First-principles data

Q: What does an estimate of Ce³⁺'s light (r²SCAN+U ΔSCF and a learned potential's force constants) give for Sr$_{2}$Ca$_{3}$Si$_{2}$N$_{6}$ [C2/c]?
A: The estimated ΔE$_{Stokes}$(Ce³⁺) is 0.63 eV and the estimated FWHM of each of the two Ce³⁺ emission bands at room temperature is 332 meV.

Q: What does an estimate of Ce³⁺'s light (r²SCAN+U ΔSCF and a learned potential's force constants) give for BaLuGaO$_{2}$Se$_{2}$ [Pnma]?
A: The estimated ΔE$_{Stokes}$(Ce³⁺) is 0.35 eV and the estimated FWHM of each of the two Ce³⁺ emission bands at room temperature is 249 meV.